Experimental results

## TiBe12 (I4/mmm, Z = 2, powder, 303 K, X-ray diffraction)
Measured results
volume of the unit cell: 228 Å³

## C12H22O6Zn (P-1, Z = 1, 100 K, diffraction)
Measured results
volume of the unit cell: 374 Å³